DFT results

Calculations on the (11-20) face of ScRbTe2 [R-3m, no. 166] (10.6 Å film) with PBEsol yield a surface EA of 3.20 eV. Calculations on the (110) face of CdAg2SiS2Se2 [Fmm2, no. 42] (14.1 Å film) with PBEsol yield a surface EA of 5.12 eV. Calculations on the (11-20) face of AlGeO3 [P-31m, no. 162] (9.7 Å film) with mTASK yield a surface EA of 3.95 eV. Calculations on the (100) surface of TiGe2O6 [C2/c] (ending in O over Ti, from the bulk band edges) with r²SCAN yield a surface EA of 4.65 eV. With HSE06, we obtain for the (001) face of orthorhombic BaSi2 (terminated by Ba over 2 Si, from the bulk band edges) a surface EA of 1.94 eV. Experiment gives BaSi2 (Pnma) a surface electron affinity of 3.2 eV (film). Calculations on the (10-11) face of SnSr4O6 [R-3c, no. 167] (terminated by O over 2 Sr, from the bulk band edges) with r²SCAN yield a surface EA of 0.28 eV. With r2SCAN+rVV10, we obtain for the (10-1) surface of Sn5Se4 [P21/c] (ending in Se over Sn and Sn, from the bulk band edges) a surface EA of 4.99 eV. Calculations on the (10-10) surface of Ce2N2Se [P-3m1] (ending in half a plane of Se over CeN, from the bulk band edges) with HSE06 yield a surface EA of 3.80 eV. With rVV10, we obtain for a two-dimensional (2D) nanosheet of InSn2SbSe5 [Cmc2_1, no. 36] (1 layer) a surface EA of 4.03 eV. Calculations on the (101) face of PbFCl-type NdSF (terminated by S over F, from the bulk band edges) with r²SCAN (remark: 4f levels left out) yield a surface EA of 4.62 eV. Calculations on the (01-12) face of RuLiF6 [R-3, no. 148] (terminated by F over 2 F, from the bulk band edges) with r²SCAN yield a surface EA of 7.18 eV. With HSE06, we obtain for the (10-12) face of AgCuSr2As2 [P-6m2, no. 187] (terminated by CuAs over 2 Sr, from the bulk band edges) a surface EA of 2.57 eV. With HSE06, we obtain for the (001) face of NbBi3O7 [P-1, no. 2] (terminated by a half layer of Bi over O, Bi and O, from the bulk band edges) a surface EA of 2.18 eV. Calculations on the (11-1) surface of Ag2P2O7 [C2/m] (ending in O over O, from the bulk band edges) with r²SCAN yield a surface EA of 7.12 eV. Calculations on the (110) face of FeBaF4 [Cmc2_1, no. 36] (terminated by F over Ba, from the bulk band edges) with HSE06 yield a surface EA of -0.04 eV. Calculations on the (110) face of CdSrRaSb2 [Cmc2_1, no. 36] (9.4 Å film) with PBEsol yield a surface EA of 2.19 eV.